First-principles data

Compound  Space group  Method  Mean atomic volume [A^3/atom]  experiment
ZnIn₂As₂I₂  Pmn2₁  r2SCAN+rVV10  31.8  -
NaGdGeO₄  Pnma  r2SCAN  14.2  -
Fe₃Ge  Pm-3m  r2SCAN-L  12.1  Fe3Ge (P63/mmc): volume = 12.21 Å³/atom (diffraction)
TaVMn2Ir2Al2  P-4m2  r2SCAN  13.4  -